First-principles data

CoBr2 [I-42d] by r2SCAN+U+rVV10 → volume 29 Å³ per atom
TlSbF8 [P-1] by optB86b-vdW → volume 14 Å³ per atom
NaLaNiRuO6 [C2/c] by r2SCAN+U → volume 12 Å³ per atom
LiNbO3 [P4_2/mnm] by r²SCAN → volume 19 Å³ per atom [experiment: LiNbO3 (R3c): volume 10.62 Å³/atom (293 K, diffraction)]
beta-KBiS2 by GGA-PBEsol → volume 27 Å³ per atom [experiment: volume 27.18 Å³/atom (293 K, diffraction)]
LuYCl6 [C2] by r2SCAN0 → volume 31 Å³ per atom
Mg3ZnO4 [Pm-3m], (001) biaxial strain, ε = -2% by PET-MAD-S 1.6 (machine-learned potential) → volume 9 Å³ per atom
Bi8Se3S [P3m1] by PBE+D3(BJ) → volume 30 Å³ per atom
PbPoO3 [R3c] by r²SCAN → volume 16 Å³ per atom
In2(CN2)3 [C2/m] by r2SCAN+rVV10 → volume 14 Å³ per atom
RaMn2As2 [I4/mmm] by r2SCAN+rVV10 → volume 24 Å³ per atom
frankdicksonite (BaF2), ε_[001] = +2.4%, uniaxial by vdW-DF → volume 21 Å³ per atom [experiment: unstrained BaF2 (Fm-3m): volume 19.86 Å³/atom (diffraction)]
antifluorite Rb2Se [Fm-3m], (001) biaxial strain, ε = -2.25% by WC → volume 41 Å³ per atom [experiment: unstrained Rb2Se (Fm-3m): volume 42.97 Å³/atom (diffraction)]
Mg2MnRuGe2 [P4/nmm] by r²SCAN → volume 18 Å³ per atom
TiTaNb2C4 [P4/mmm] by r²SCAN → volume 11 Å³ per atom
rock-salt CaTe, (001) biaxial strain, ε = -1% by r²SCAN → volume 32 Å³ per atom [experiment: unstrained CaTe (Fm-3m): volume 31.93 Å³/atom (diffraction)]